{"compound": "chalcopyrite LiInSe2", "space_group": "I-42d", "method": "r2SCAN, harmonic", "upper bound over lower bound of the lowest forbidden phonon frequency range (DFT-r2SCAN, 1 if there is none)": 1.27, "zero-point energy EZP from r2SCAN phonons [meV per atom]": 33.1, "r2SCAN vibrational entropy at 298 K [J/(mol K)]": 141.2, "expt.": "LiInSe2 (Pna21): standard entropy 146.6 J/(mol K) (298.15 K, adiabatic calorimetry)"}
{"compound": "CaAl2O4", "space_group": "Cmcm", "method": "r2SCAN, harmonic", "upper bound over lower bound of the lowest forbidden phonon frequency range (DFT-r2SCAN, 1 if there is none)": 1, "zero-point energy EZP from r2SCAN phonons [meV per atom]": 79.8, "r2SCAN vibrational entropy at 298 K [J/(mol K)]": 95.2, "expt.": "CaAl2O4 (P21/c): standard entropy 114.2 J/(mol K) (298.15 K)"}